## SrAs2O6 (P6_3/mcm)
r2SCAN results
S_vib(50 K): 8.1 J/(mol K)
S_vib(100 K): 33.3 J/(mol K)
S_vib(200 K): 91.8 J/(mol K)
S_vib(298 K): 146.7 J/(mol K)
S_vib(600 K): 273.6 J/(mol K)
S_vib(1000 K): 381.6 J/(mol K)

## amorphous Sb40Se47S13
r2SCAN+rVV10 results
remark: a learned potential made the glass
vibrational entropy at 300 K: 5.23 k_B per atom
E_ZPE: 23.8 meV atom⁻¹

## Na2PdH4 (I4/mmm)
a learned potential, harmonic, at constant volume, without any electrons' part, on a structure that the potential relaxed and DFT didn't results
lattice specific heat Cv at 298 K (harmonic phonons, ML potential): 101.5 J/(mol K)

## Ga2Si2O7 (C2/c)
r2SCAN, harmonic results
upper bound over lower bound of the lowest forbidden phonon frequency range (DFT-r2SCAN, 1 if there is none): 1.06
zero-point energy (r2SCAN): 90.7 meV atom⁻¹
DFT (r2SCAN) vibrational entropy at T = 298 K: 163 J/(mol K)

## PtPd2Mg (P4/mmm)
PET-OMAD-S (machine-learned potential) results
wavenumber of the lowest-lying optical phonon at the Brillouin zone centre (negative if imaginary): 137.1 cm^-1
average linear thermal expansion coefficient at 300 K: 8.014 ×10⁻⁶ K⁻¹
Grüneisen parameter at 300 K: 1.563
isobaric heat capacity at 300 K: 95.16 J/(mol K)
S_298.15: 136.16 J/(mol K)

## Rh3PO7 (R3m)
PBEsol+DMFT results
γel: 25.46 mJ/(mol K²)

## Sn4As6P (Cc)
r2SCAN+rVV10 results
convex hull distance ΔE_hull: 109 meV atom⁻¹
cohesive energy of the solid: 3.22 eV atom⁻¹
DOS(EF): 0.27 per eV per atom
bare Sommerfeld coefficient: 7.0 mJ/(mol K²)
theoretical density: 5.50 g/cm3
energy of formation including the spin-orbit interaction: 0.038 eV atom⁻¹

## FeRhS4 (P2_1/c)
r2SCAN results
convex hull distance ΔE_hull: 64 meV atom⁻¹
cohesive energy of the solid: 4.13 eV atom⁻¹
DOS(EF): 0.46 per eV per atom
bare Sommerfeld coefficient: 6.54 mJ/(mol K²)
theoretical density: 5.54 g/cm3

## Ta4Ru (I4/m)
PBEsol+DMFT results
γel: 7.325 mJ/(mol K²)

## CeHf7O16 (P1)
r2SCAN results
heat capacity Cv at 50 K: 70 J/(mol K)
heat capacity Cv at 100 K: 187 J/(mol K)
heat capacity Cv at 200 K: 362 J/(mol K)
heat capacity Cv at 298 K: 458 J/(mol K)
heat capacity Cv at 600 K: 554 J/(mol K)
heat capacity Cv at 1000 K: 583 J/(mol K)

## La3Au3In8 (C2/m)
r2SCAN results
convex hull distance ΔE_hull: 46 meV atom⁻¹
cohesive energy of the solid: 3.55 eV atom⁻¹
DOS(EF): 0.40 per eV per atom
bare Sommerfeld coefficient: 13.2 mJ/(mol K²)
theoretical density: 9.15 g/cm3
energy of formation including the spin-orbit interaction: -0.618 eV atom⁻¹

## La3Cu8Zn (P3m1)
r2SCAN results
convex hull distance ΔE_hull: 97 meV atom⁻¹
cohesive energy of the solid: 3.80 eV atom⁻¹
DOS(EF): 0.60 per eV per atom
bare Sommerfeld coefficient: 16.8 mJ/(mol K²)
theoretical density: 8.00 g/cm3

## Ca2PtSb (P2_1/m)
r2SCAN+rVV10 results
convex hull distance ΔE_hull: 150 meV atom⁻¹
cohesive energy of the solid: 4.32 eV atom⁻¹
DOS(EF): 0.62 per eV per atom
bare Sommerfeld coefficient: 5.88 mJ/(mol K²)
theoretical density: 6.36 g/cm3
energy of formation including the spin-orbit interaction: -0.959 eV atom⁻¹

## lanthanum tantalate (LaTaO4) (P2/c)
r2SCAN results
S_vib(50 K): 9.0 J/(mol K)
S_vib(100 K): 33.6 J/(mol K)
S_vib(200 K): 84.6 J/(mol K)
S_vib(298 K): 127.2 J/(mol K)
S_vib(600 K): 217.8 J/(mol K)
S_vib(1000 K): 290.4 J/(mol K)

## hexagonal iron germanide (FeGe) (P6/mmm)
PBEsol+DMFT results
γel: 51.92 mJ/(mol K²)
measured: FeGe (P213): Sommerfeld coefficient = 10.6 mJ/(mol K²) (at low temperatures, from the heat capacity, on single crystals)

## Ra2PbO4 (I4/mmm)
r2SCAN results
heat capacity Cv at 50 K: 54.6 J/(mol K)
heat capacity Cv at 100 K: 98.7 J/(mol K)
heat capacity Cv at 200 K: 139.3 J/(mol K)
heat capacity Cv at 298 K: 155.4 J/(mol K)
heat capacity Cv at 600 K: 169.4 J/(mol K)
heat capacity Cv at 1000 K: 172.2 J/(mol K)

## Sr4Mg6F19 (I23)
r2SCAN results
heat capacity Cv at 50 K: 128 J/(mol K)
heat capacity Cv at 100 K: 310 J/(mol K)
heat capacity Cv at 200 K: 531 J/(mol K)
heat capacity Cv at 298 K: 621 J/(mol K)
heat capacity Cv at 600 K: 693 J/(mol K)
heat capacity Cv at 1000 K: 713 J/(mol K)

## LiTaO2 (P63/mmc)
r2SCAN results
heat capacity Cv at 50 K: 5.2 J/(mol K)
heat capacity Cv at 100 K: 22.0 J/(mol K)
heat capacity Cv at 200 K: 56.4 J/(mol K)
heat capacity Cv at 298 K: 75.2 J/(mol K)
heat capacity Cv at 600 K: 92.4 J/(mol K)
heat capacity Cv at 1000 K: 97.2 J/(mol K)

## lutetium scandate (LuScO3) (R-3)
r2SCAN, quasi-harmonic to first order, at constant pressure, with the electrons' part, if any results
CP (r²SCAN, T = 300 K): 99.5 J/(mol K)

## Lu3NiGa5 (P-62m)
r2SCAN results
convex hull distance ΔE_hull: 0.0 meV atom⁻¹
cohesive energy of the solid: 4.25 eV atom⁻¹
DOS(EF): 0.23 per eV per atom
bare Sommerfeld coefficient: 4.95 mJ/(mol K²)
theoretical density: 9.59 g/cm3

## La4Fe3IrSi4 (P-4m2)
r2SCAN results
convex hull distance ΔE_hull: 76 meV atom⁻¹
cohesive energy of the solid: 5.23 eV atom⁻¹
DOS(EF): 0.67 per eV per atom
bare Sommerfeld coefficient: 19.1 mJ/(mol K²)
theoretical density: 6.86 g/cm3
energy of formation including the spin-orbit interaction: -0.603 eV atom⁻¹

## Rb2SeCl6 (Fm-3m)
r2SCAN+rVV10 results
heat capacity Cv at 50 K: 99.0 J/(mol K)
heat capacity Cv at 100 K: 162.0 J/(mol K)
heat capacity Cv at 200 K: 203.4 J/(mol K)
heat capacity Cv at 298 K: 214.2 J/(mol K)
heat capacity Cv at 600 K: 222.3 J/(mol K)
heat capacity Cv at 1000 K: 223.2 J/(mol K)

## PdCuZnIn (F-43m)
r2SCAN results
convex hull distance ΔE_hull: 94 meV atom⁻¹
cohesive energy of the solid: 3.24 eV atom⁻¹
DOS(EF): 0.26 per eV per atom
bare Sommerfeld coefficient: 2.48 mJ/(mol K²)
theoretical density: 9.56 g/cm3

## La2MgCu4Al3 (P-4m2)
r2SCAN results
convex hull distance ΔE_hull: 49 meV atom⁻¹
cohesive energy of the solid: 3.92 eV atom⁻¹
DOS(EF): 0.67 per eV per atom
bare Sommerfeld coefficient: 15.9 mJ/(mol K²)
theoretical density: 5.49 g/cm3

## LaAu5Ge2 (Immm)
r2SCAN results
convex hull distance ΔE_hull: 48 meV atom⁻¹
cohesive energy of the solid: 3.97 eV atom⁻¹
DOS(EF): 0.34 per eV per atom
bare Sommerfeld coefficient: 6.32 mJ/(mol K²)
theoretical density: 12.99 g/cm3
energy of formation including the spin-orbit interaction: -0.381 eV atom⁻¹

## Hf3Zn4Al2 (C2/m)
r2SCAN results
convex hull distance ΔE_hull: 11 meV atom⁻¹
cohesive energy of the solid: 3.95 eV atom⁻¹
DOS(EF): 0.37 per eV per atom
bare Sommerfeld coefficient: 7.92 mJ/(mol K²)
theoretical density: 9.36 g/cm3
energy of formation including the spin-orbit interaction: -0.374 eV atom⁻¹

## cubic SrNbO3
PBEsol+DMFT results
γel: 4.190 mJ/(mol K²)

## Ca4CuAu3 (Pmm2)
r2SCAN results
convex hull distance ΔE_hull: 22 meV atom⁻¹
cohesive energy of the solid: 3.48 eV atom⁻¹
DOS(EF): 0.59 per eV per atom
bare Sommerfeld coefficient: 11.12 mJ/(mol K²)
theoretical density: 6.79 g/cm3
energy of formation including the spin-orbit interaction: -0.675 eV atom⁻¹

## rock-salt PbTe (Fm-3m)
r2SCAN+rVV10 results
static bulk modulus B0: 45 GPa
bulk modulus B at 0 K: 44 GPa
bulk modulus B at 300 K: 42 GPa
heat capacity at constant pressure (T = 300 K): 51.4 J/(mol K)
heat capacity per unit mass at 300 K: 0.153 J/(g K)
measured: bulk modulus = 40.1 GPa, heat capacity = 50.5 J/(mol K) (298 K)

## CaAgZn2Ga2 (P-3m1)
r2SCAN results
convex hull distance ΔE_hull: 89 meV atom⁻¹
cohesive energy of the solid: 2.52 eV atom⁻¹
DOS(EF): 0.32 per eV per atom
bare Sommerfeld coefficient: 4.50 mJ/(mol K²)
theoretical density: 6.14 g/cm3

## (100) ScNi2Al2 surface (P4/nmm), thickness t = 3.8 Å
PBEsol+DMFT results
γel: 6.815 mJ/(mol K²)

## Sn2VS3Te3 (P3m1)
PBEsol+DMFT results
γel: 50.139 mJ/(mol K²)